According to r2SCAN, Cs2HgPb [Cmcm] has a specific heat c_v at 298 K of 0.147 J/g·K.
At the HSE06 level, C4H14N12O2 [P21/c] shows a theoretical VBM–CBM gap of 3.82 eV.
At the r2SCAN level, KPrSe2O8 [P21/c] (calculated at 300 K) shows a third-order anharmonic force in classically sampled thermal configurations as a percent of the harmonic force of 16, a percentage of the inverse lifetime of heat-carrying phonons due to four-phonon collisions of 17 and a tunnelling contribution as a percentage of thermal conductivity of 32.
At the r2SCAN level, Al3IrRh2 [P4/mmm] shows a theoretical E_g (with SOC) of 0.00 eV.
According to r2SCAN, PtCa2O4 [Pbca] has an electron band mass of 2.30 m_e.
At the HSE06 level, MgNaSbO4 [I-4] (pressure: 20 GPa) shows a theoretical direct gap E_g,dir of 3.784 eV.
At the r2SCAN+rVV10 level, C10H8Br4N2Pt [Pc] shows an effective mass of holes in the c direction of 1.7 m_e and an effective hole mass parallel to b of 5.2 m_e.
According to r2SCAN, ZnIr4Ca2P3 [P-4m2] has an ω_p of 3.28 eV, an rms band velocity at the Fermi level of 5.02 ×10⁵ m/s, an electrical resistivity times electron MFP of 24.8 ×10⁻¹⁶ Ω m², a smallest principal plasma frequency of 2.71 eV, a highest plasma frequency ω_p in any direction of 3.53 eV and a ρλ product along the best axis of 21.7 ×10⁻¹⁶ Ω m².
At the rev-vdW-DF2 level, Pd3Pt4Si [I4/mmm] (strained +1.12% in shear between [110] and [001]) shows a theoretical VBM–CBM gap of 0.00 eV.
Experimentally, unstrained CoCaOS (P63mc) has an ordered moment of 2.72 μB (for Co, 8 K, neutron powder diffraction). At the HSE06 level, CoCaOS [Cmc21] (strained +3% in shear between [010] and [100]) shows a frequency of the highest optical mode at Γ in the computed cell of 654.7 cm-1, a largest atomic spin magnetic moment of 2.443 μB, an E_strain of 1.840 meV/atom and a shearing stress (τ) of 1.148 GPa.
According to r2SCAN, PtPd3Fe2 [Cmcm] has an average net Bader charge per Fe atom of 0.81 e, an average net Bader charge per Pd atom of -0.30 e and an average net Bader charge per Pt atom of -0.71 e.
According to AM05, Sn4CuAuPd2 [P-3m1] has an electronic DOS in a window of about ±0.2 eV centered on the Fermi energy of 0.347 states/eV per atom.